{"formula": "bilayer GeI2", "xc": "r2SCAN+rVV10", "remark": "this method failed a lab check: normal stiffness", "out-of-plane interlayer force constant per unit area [GPa/nm]": 34.9}
{"formula": "MgHgSi2P4", "sg": "I-4", "case": "Si on Mg's site", "xc": "r2SCAN with HSE06 band edges", "E_ZPL (hole capture, initial charge +1) [eV]": 1.33, "structural relaxation energy after a defect of charge +1 captures a hole [eV]": 0.35, "average phonon energy ⟨ħω⟩ for hole trapping at a defect of charge +1 [meV]": 36, "Huang–Rhys factor (lower bound) for hole capture in the +1 charge state": 9.7, "classical NMP hole-capture barrier (initial charge state +1) [eV]": 0.70, "vertical emission energy for radiative hole capture by the +1 state [eV]": 0.99}
{"formula": "AlB2-type B2Mg", "case": "n-type conduction", "xc": "r2SCAN+SOC", "remark": "The undoped crystal's own electrons and holes change the coefficient by 10 μV/K or more up to 10²¹ per cm³ at 300 K, up to 10²¹ at 600 K and up to 10²¹ at 900 K, and the second set's often at heavier doping and lower temperature too. Those values, of which some even have their sign reversed, hang on the overlap, and on giving electrons and holes the same relaxation time. r2SCAN can close a real gap. HSE06 gives these bands no gap", "600 K Seebeck coefficient when doped to 1e+18 carriers per cubic centimeter [uV/K]": 5, "600 K Seebeck coefficient when doped to 1e+19 carriers per cubic centimeter [uV/K]": 5, "600 K Seebeck coefficient when doped to 1e+20 carriers per cubic centimeter [uV/K]": 5, "600 K Seebeck coefficient when doped to 1e+21 carriers per cubic centimeter [uV/K]": 6}
{"formula": "Ni2PdPt9", "sg": "P4/mmm", "xc": "r²SCAN", "local magnetic moment on Ni [μB]": 1.19, "local magnetic moment on Pd [μB]": 0.12}
{"formula": "cubic AlAs(100)/cubic BaTe(100)", "xc": "r2SCAN+rVV10", "work of separation (WoS) [J/m^2]": 0.62, "minimum atom–atom distance between film and substrate [Å]": 2.69, "interfacial dipole energy [eV]": 1.63}
{"formula": "Ba2Mg12Au7", "sg": "P-6", "xc": "r²SCAN", "free-carrier plasma frequency [eV]": 3.85, "Fermi velocity vF (rms) [×10⁵ m/s]": 5.21, "resistivity–mean free path product (ρλ) [×10⁻¹⁶ Ω m²]": 19.4, "lowest plasma frequency ωp [eV]": 3.28, "largest principal value of ωp [eV]": 4.80, "ρλ along the most favorable axis [×10⁻¹⁶ Ω m²]": 12.3}
{"formula": "amorphous Ti67Nb27Ta6 oxide", "xc": "r2SCAN+rVV10", "remark": "a learned potential made the glass", "glass-limit thermal conductivity at 300 K from Cahill's formula [W/m·K]": 1.0, "κ_min (Cahill-Pohl, high-T limit) [W/m·K]": 1.2, "longitudinal sound speed cL [km s⁻¹]": 5.46, "shear wave speed [km s⁻¹]": 2.89}
{"formula": "Al2AsMnO8", "sg": "Cmmm", "case": "300 K", "xc": "r2SCAN+U", "3rd-order/2nd-order force ratio in percent for thermal displacements with classical statistics": 14, "percent of heat-carrying phonon scattering due to four-phonon processes": 3, "coherence contribution to lattice thermal conductivity in percent": 1}
{"formula": "Ge8Yb3", "sg": "P-1", "xc": "r²SCAN", "interband part of Im ε(ω) at a photon energy of 0.5 eV": 42, "interband part of Im ε(ω) at a photon energy of 0.75 eV": 36, "interband part of Im ε(ω) at a photon energy of 1 eV": 24, "interband part of Im ε(ω) at a photon energy of 1.25 eV": 20, "interband part of Im ε(ω) at a photon energy of 1.5 eV": 20, "interband part of Im ε(ω) at a photon energy of 2 eV": 19}
{"formula": "cubic NdCd(110)/cubic Cu(111), coincidence cell 2", "xc": "r2SCAN+rVV10", "work of separation (WoS) [J/m^2]": 2.60, "minimum atom–atom distance between film and substrate [Å]": 2.59, "work function of the film minus that of the substrate [eV]": -1.38}
{"formula": "N4OsSr2", "sg": "P21/m", "xc": "r²SCAN", "mean Bader atomic volume of strontium [Å³]": 17.7, "mean Bader atomic volume of osmium [Å³]": 12.9, "mean Bader atomic volume of nitrogen [Å³]": 18.1}
{"formula": "chalcopyrite GaAs0.5P0.5", "sg": "I-42d", "xc": "r²SCAN", "298 K rms displacement ⟨u_c²⟩^(1/2) of gallium atoms [Å]": 0.087, "square root of the mean-square displacement (MSD) of Ga along an axis normal to c at 298 K [Å]": 0.087, "298 K rms displacement ⟨u_c²⟩^(1/2) of arsenic atoms [Å]": 0.081, "square root of the mean-square displacement (MSD) of As along an axis normal to c at 298 K [Å]": 0.081, "298 K rms displacement ⟨u_c²⟩^(1/2) of phosphorus atoms [Å]": 0.080, "square root of the mean-square displacement (MSD) of P along an axis normal to c at 298 K [Å]": 0.081}
{"formula": "CrO3Sr", "sg": "P4/mbm", "xc": "r2SCAN+U", "formation energy per atom [eV/atom]": -2.63}
{"formula": "double perovskite InO6Sr2Ta", "xc": "r²SCAN", "Sr RMS displacement per axis at 298 K [Å]": 0.086, "In RMS displacement per axis at 298 K [Å]": 0.059, "Ta RMS displacement per axis at 298 K [Å]": 0.055, "O RMS displacement per axis at 298 K [Å]": 0.089}
{"formula": "AlNaO4Si", "sg": "I-4", "xc": "SevenNet-0+D3(BJ) (machine-learned potential)", "wavenumber of the lowest-lying optical phonon at the Brillouin zone centre (negative if imaginary) [cm^-1]": 138.4}
{"formula": "2H delafossite AlCuO2", "case": "biaxially strained by -1% in the (11-20) plane", "experiment": "unstrained AlCuO2 (rhombohedral delafossite, R-3m): highest zone-centre phonon 767.2 cm⁻¹ (Raman spectroscopy)", "xc": "PBEsol", "remark": "without LO-TO splitting", "highest phonon wavenumber at q = 0 (without LO–TO splitting) [cm^-1]": 851}
{"formula": "cubic Dy2O3", "case": "point defect F_O", "xc": "DD-RSH-CAM", "remark": "further charges may be stable", "E_ZPL (hole capture, initial charge 0) [eV]": 6.00, "structural relaxation energy after a defect of charge 0 captures a hole [eV]": 1.29, "average phonon energy ⟨ħω⟩ for hole trapping at a defect of charge 0 [meV]": 49, "Huang–Rhys factor (lower bound) for hole capture in the 0 charge state": 26.2, "classical NMP hole-capture barrier (initial charge state 0) [eV]": 4.31, "vertical emission energy for radiative hole capture by the 0 state [eV]": 4.71}
{"formula": "Cl3Np", "sg": "P63/m", "experiment": "volume 25.36 Å³/atom (diffraction)", "xc": "r2SCAN+rVV10", "volume per atom [A^3/atom]": 25.2}
{"formula": "rhombohedral Ca3O5Si", "xc": "r²SCAN", "frequency of the most intense Raman mode [cm^-1]": 885, "area percentage of the strongest Raman peak": 15, "scattering efficiency of the strongest Raman-active phonon [×10⁻⁹ per cm per sr]": 11, "Raman efficiency summed over all modes [×10⁻⁹ per cm per sr]": 73, "orientationally averaged clamped-ion permittivity": 3.09}
{"formula": "C3S2Y6", "sg": "C2/m", "case": "(001) surface, top layer half a plane of S, then 3 Y", "xc": "r²SCAN", "half the trace of the surface stress tensor (tensile positive) [N/m]": 0.3}
{"formula": "CaO12Pd2Sr7", "sg": "R32", "xc": "r²SCAN", "nearest-neighbour bond length d(Pd–O) [Å]": 2.04, "nearest-neighbour bond length d(Ca–O) [Å]": 2.35, "nearest-neighbour bond length d(Sr–O) [Å]": 2.44}
{"formula": "In2Ga4AsSb5", "sg": "P3m1", "case": "Sn substituting for Sb (site 3 of 5), 1 in 15", "xc": "HSE06", "computed HOMO-LUMO gap [eV]": 0.000}
{"formula": "CdHg3S2Te2", "sg": "R3m", "case": "+2% uniaxial strain along [1-100], other dimensions held", "xc": "r²SCAN", "average nearest-neighbour interatomic distance [Å]": 2.671, "min. Hg–1NN distance [Å]": 2.560, "largest Hg–ligand distance in the first coordination shell [Å]": 2.857}
{"formula": "BaH6IrNa", "sg": "F-43m", "case": "hole-type charge carriers", "xc": "HSE06+SOC", "remark": "The holes are so heavy that they may hop rather than move in bands, which the calculation assumes", "900 K Seebeck coefficient when doped to 1e+18 carriers per cubic centimeter [uV/K]": 837, "900 K Seebeck coefficient when doped to 1e+19 carriers per cubic centimeter [uV/K]": 639, "900 K Seebeck coefficient when doped to 1e+20 carriers per cubic centimeter [uV/K]": 440, "900 K Seebeck coefficient when doped to 1e+21 carriers per cubic centimeter [uV/K]": 238}
{"formula": "In3Pt4Sr2", "sg": "Cmce", "xc": "r²SCAN", "electronic DOS at the Fermi energy [per eV per atom]": 0.38}
{"formula": "Fe2Ir2Ni5", "sg": "C2/m", "xc": "r²SCAN", "spontaneous magnetization [T]": 1.18, "P(EF) [%]": -52}
{"formula": "LaNi2P2Y", "sg": "P-3m1", "case": "(01-12) surface, top layer Ni, then P", "xc": "r²SCAN", "outward relaxation of surface Ni atoms relative to the slab center [Å]": -0.33}
{"formula": "Au2BaCu6Te3", "sg": "P4mm", "case": "(001) surface", "xc": "r²SCAN", "specific surface energy [J/m^2]": 0.51}
{"formula": "trigonal Mg(OH)2(0001)/cubic Al(111)", "xc": "r2SCAN+rVV10", "remark": "this method missed its lab check", "film's out-of-plane static permittivity": 4.05}
{"formula": "Ba2YRuO6", "sg": "Fm-3m", "xc": "r²SCAN", "energy above the hull (EAH) [meV per atom]": 0.0, "cohesive energy Ec [eV/atom]": 5.91, "mass per unit volume [g/cm³]": 6.39}
{"formula": "NiRu6Ta5", "sg": "Immm", "xc": "r²SCAN", "L* (CIELAB colour)": 79, "a*": 1, "CIELAB b*": -2, "C* (CIELAB color)": 3}
{"formula": "GaNiTa", "sg": "F-43m", "xc": "r²SCAN", "formation energy per atom [eV/atom]": -0.40}